tetragonal KHF2: theory against experiment

Entropy at 300 K. Calculations give 105.3 J/(K mol KHF2) with PET-OMAD-S (machine-learned potential) and 102.6 J/(K mol KHF2) with PBEsol. Experiment gives 104.3 J/(mol K) (standard entropy, 298 K).

Bulk modulus. Calculations give 29.19 GPa with PBEsol, 35 GPa with r2SCAN+rVV10, 24 GPa with PBE, 27.88 GPa with PET-OMAD-S (machine-learned potential) and 31.7 GPa with r²SCAN. Measurements give 25.1 GPa (powder).

Density. Calculations give 2.51 g/cm³ with r2SCAN+rVV10, 2.45 g/cm³ with r²SCAN, 2.26 g/cm³ with PBE and 2.434 g/cm³ with PBEsol. In the lab it is 2.37 g/cm³ (tetragonal, 298 K) and 2.36 g/cm³.

Formation energy. Calculations give -2.332 eV/atom with PBEsol, -2.518 eV/atom with LDA, -2.355 eV/atom with HSE06, -2.296 eV/atom with BLYP, -2.359 eV/atom with PBE0, -2.43 eV/atom with HSE06+D3, -2.279 eV/atom with MACE-MPA-0 (a learned potential that was trained on PBE), at its own relaxed structure and not DFT's, -2.181 eV/atom with revPBE, -2.277 eV/atom with PBE, -2.449 eV/atom with PET-MAD (a learned potential that was trained on r2SCAN), at its own relaxed structure and not DFT's, -2.292 eV/atom with SevenNet-0 (machine-learned potential), -2.428 eV/atom with r²SCAN, -2.338 eV/atom with BEEF-vdW, with its ensemble's spread and -2.443 eV/atom with PET-MAD-S 1.6 (machine-learned potential). Measurements give -219.98 kcal/mol, or -2.3848 eV/atom (formation enthalpy, 298 K), -927.8 kJ/mol, or -2.404 eV/atom (formation enthalpy, 298.15 K, evaluated thermochemical table) and -221.72 kcal/mol, or -2.4037 eV/atom (formation enthalpy, α, 298 K).

Lattice constant c. Calculations give 6.991 Å with BEEF-vdW, 6.712 Å with optB88-vdW, 6.513 Å with LDA, 6.681 Å with SCAN, 6.883 Å with AM05, 6.711 Å with r²SCAN, 6.985 Å with BLYP, 6.925 Å with PBE, 7.16 Å with revPBE, 6.743 Å with PBEsol, 6.84 Å with HSE06, 6.704 Å with r2SCAN0, 6.847 Å with PBE0 and 6.805 Å with vdW-DF-cx. Measurements give 6.82 Å (F5_2 type), 6.81 Å (tetragonal), 6.801 Å (X-ray diffraction) and 6.824 Å (tetragonal).

Highest zone-center phonon (calculated without LO-TO splitting). Calculations give 1494 cm⁻¹ with HSEsol, 1280 cm⁻¹ with SCAN, 1422 cm⁻¹ with optB88-vdW, 1368 cm⁻¹ with PBE0, 1419 cm⁻¹ with PBE, 1505 cm⁻¹ with PET-OMat, harmonic, on a structure that the potential relaxed and DFT didn't, 1352 cm⁻¹ with r2SCAN0, 1630 cm⁻¹ with PET-OMAD-S (machine-learned potential), 1344 cm⁻¹ with revPBE, 1699 cm⁻¹ with LDA, 1383 cm⁻¹ with HSE06, 1368 cm⁻¹ with r²SCAN, 1381 cm⁻¹ with r2SCAN+D3(BJ) and 1786 cm⁻¹ with PBEsol. Measurements give 1450 cm⁻¹ (infrared absorption between 90 and 293 K).